r²SCAN gives epsilon-ZrH2 (I4/mmm) (at 16 GPa) a cell volume per atom of 8.3 Å^3/atom. Experiment gives ZrH2 (I4/mmm) at ambient pressure a volume of 9.09 Å³/atom (diffraction).

PBEsol gives GaRhMg$_{2}$ (No. 225) a cell volume per atom of 15.9 Å^3/atom.

r²SCAN+U gives Cr$_{2}$Fe$_{4}$Ba$_{2}$O$_{11}$ (No. 146) a cell volume per atom of 14.1 Å^3/atom.

PBE gives GaNb$_{4}$Ti$_{5}$ (No. 123) a cell volume per atom of 17.2 Å^3/atom.

r²SCAN gives NbRuPt4Si (P4/mmm) a cell volume per atom of 15.3 Å^3/atom.

r²SCAN+rVV10 predicts that Sn$_{2}$P$_{2}$S$_{6}$ (No. 14) has a cell volume per atom of 23.0 Å^3/atom. Experiment gives it a volume of 22.66 Å³/atom (diffraction).

r²SCAN predicts that NiCuNaF$_{6}$ (No. 146) has a cell volume per atom of 11.8 Å^3/atom.

r²SCAN+rVV10 gives La2WMoN6 (R3) a cell volume per atom of 12.9 Å^3/atom.

RPBE predicts that AuIn2 (Fm-3m) (+2% biaxial strain in the (111) plane) has a cell volume per atom of 27.1 Å^3/atom. Experiment gives unstrained AuIn2 (Fm-3m) a volume of 22.91 Å³/atom (diffraction).

r²SCAN+D3 gives LiCl·6H$_{2}$O (No. 81) a cell volume per atom of 7.9 Å^3/atom.

r²SCAN predicts that NiZr$_{5}$Sb$_{3}$ (No. 193) has a cell volume per atom of 20.6 Å^3/atom.

r²SCAN+rVV10 predicts that YCsPo$_{2}$ (No. 166) has a cell volume per atom of 41.4 Å^3/atom.

PBE gives NbSiC2 (P-4m2) a cell volume per atom of 12.5 Å^3/atom.

Stillinger-Weber (force field) predicts that wurtzite ZnS (at 7.5 GPa) has a cell volume per atom of 18.6 Å^3/atom. Experiment gives ZnS (P63mc) at ambient pressure a volume of 19.81 Å³/atom (diffraction).

r²SCAN predicts that AlCoY (No. 63) (no spin) has a cell volume per atom of 17.2 Å^3/atom.

r²SCAN+rVV10 predicts that ordered Sc$_{0.5}$Ga$_{0.5}$N (No. 26) has a cell volume per atom of 12.7 Å^3/atom.